Simulation summary

crystal	symmetry	case	lab value	method	remark	result
2H-MoS2	-	substitutional tin impurity at the molybdenum site	-	HSE06	-	transition level above valence band (0/-1) 0.38 eV; transition level below conduction band (0/-1) 1.08 eV; transition level above valence band (-1/-2) 1.01 eV; transition level below conduction band (-1/-2) 0.45 eV
Mn2O6Ti	C2/m	-	-	HSE06	-	sizes of the largest moments within atomic spheres (Mn) 2.69 μB
GeO6Re2	Pbcn	-	-	Boltzmann equation in r²SCAN	without scattering by spins	ratio of the best direction's lattice thermal conductivity to the worst's at 300 K by the Boltzmann equation in r2SCAN 1.71; lattice thermal conductivity in its worst direction at 300 K by the Boltzmann equation in r2SCAN 18.55 W/(m K); mean lattice thermal conductivity in r2SCAN at 300 K 24.8 W/(m K)
Tb3ONSe2	C2/m	C on O's site	-	r²SCAN with HSE06 band edges	further charges may be stable	zero phonon line (hole capture at charge -1) 1.47 eV; relaxation energy (hole capture at charge -1) 0.50 eV; mean phonon energy (hole capture at charge -1) 38 meV; lower bound on the Huang Rhys factor (hole capture at charge -1) 13.4; classical barrier to nonradiative capture (hole capture at charge -1) 0.46 eV; emission peak if radiative (hole capture at charge -1) 0.97 eV
Ga8BiAs7	F-43m	(100) surface, ending in half a plane of Ga over 4 As, 4 Ga and BiAs3, from the bulk band edges	-	HSE06	-	surface ionization energy 4.71 eV
AsCdSbSn	I212121	free carriers (electrons)	-	r²SCAN + SOC	The undoped crystal's own electrons and holes change the coefficient by 10 μV/K or more up to 10¹⁸ per cm³ at 300 K, up to 10¹⁹ at 600 K and up to 10¹⁹ at 900 K, and the second set's often at heavier doping and lower temperature too. Those values hang on the gap, and on giving electrons and holes the same relaxation time. r2SCAN usually makes a gap too narrow. HSE06 gives these bands a gap of 0.01 eV	highest power factor over relaxation time (300 K) 3.7 ×10¹⁰ W/(m K² s); highest power factor over relaxation time (600 K) 15 ×10¹⁰ W/(m K² s); highest power factor over relaxation time (900 K) 34 ×10¹⁰ W/(m K² s)
Bi2SbTe6Tl3	C2/m	-	-	r²SCAN+rVV10 shifted to the HSE06 gap	-	refractive index at 589 nm (at 37° from c) 7.18; refractive index at 589 nm (along b) 7.14; refractive index at 589 nm (at 19° from a) 7.33
K2S4Zn3	Ibam	-	K2S4Zn3 (P2/c): band gap = 3.7 eV (powder, diffuse reflectance)	HSE06	-	theoretical band gap 3.77 eV